Task: estimate the r2SCAN+U result for orthorhombic PbFe2O4 in Ama2.
Answer: density 5.84 g/cm³ and energy above competing phases 46 meV/atom

Task: estimate the r2SCAN+D3(BJ)-ATM result for δ′-Ti2N in I41/amd.
Answer: density of states within about 0.2 eV of the Fermi level 0.406 states/eV per atom, Drude plasma energy (mean over directions) 3.108 eV, Drude plasma energy (in the basal plane) 3.287 eV, Drude plasma energy (along c) 2.714 eV, resistivity times mean free path, ρλ (mean over directions) 17.72 10⁻¹⁶ Ω m² and resistivity times mean free path, ρλ (in the basal plane) 15.43 10⁻¹⁶ Ω m²

Q: What does r2SCAN give for monoclinic K2S2O7 in C2/m?
A: The formation energy is -1.73 eV per atom.
Experiment gives K2S2O7 (C2/c) a formation enthalpy of -474.2 kcal/mol, or -1.869 eV/atom.

Q: What does r2SCAN give for tetragonal RhGa3 in P42/mnm?
A: The formation energy is -0.43 eV per atom.
Experimentally, RhGa3 (P42/mnm) has a formation enthalpy of -179.6 kJ/mol (powder, high-temperature direct synthesis calorimetry).

Task: estimate the LAK result for NaMg4GaP4 in C2/m.
Answer: formation energy -0.69 eV per atom

Task: estimate the r2SCAN+U result for orthorhombic Cs2KMnO4 in Cmc21 (remark: the magnetic order is undecided).
Answer: largest atomic moment 1.55 μB, magnetisation 0.00 T and lead of parallel spins over the best other order 0.0 meV per magnetic atom

Task: estimate the LDA result for AlB2-type LuB2 in P6/mmm.
Answer: elastic Debye temperature 645.8 K

Q: What does r2SCAN give for fcc Re?
A: The bulk modulus is 389 GPa.
In experiments on Re (P63/mmc), the bulk modulus is 370 GPa.

Q: What does r2SCAN+U give for monoclinic BiMnO3 in P21/c?
A: The formation energy is -1.68 eV per atom.

Task: estimate the r2SCAN result for orthorhombic VSb in Cmcm.
Answer: density 6.82 g/cm³, energy above competing phases -19 meV/atom, cohesive energy 3.88 eV/atom and states at Fermi level 0.18 per eV per atom

Task: estimate the r2SCAN result for a sheet of ZrPtP2F2 in Pm (1 layer) (remark: doubtful).
Answer: work function 4.85 eV

Task: estimate the PBEsol result for cubic CoMgTi4O8 in F-43m.
Answer: formation energy -2.68 eV per atom

Q: What does DD-r2SCANH with spin-orbit coupling give for cubic Cu4TiTe4 in P-43m?
A: The calculated band gap is 1.51 eV.

Task: estimate the r2SCAN+U+rVV10 result for trigonal MnZrI6 in P-31c.
Answer: density 4.99 g/cm³ and energy above competing phases -3 meV/atom

Task: estimate the r2SCAN+rVV10 result for tetragonal Cs2TlSbI6 in I4/m.
Answer: density 4.75 g/cm³, energy above competing phases 33 meV/atom and cohesive energy 2.56 eV/atom

Task: estimate the phonons alone in PBEsol, at 300 K result for hexagonal Ba2NiIrI in P-6m2.
Answer: mean free path of electrons at 300 K 11.2 nm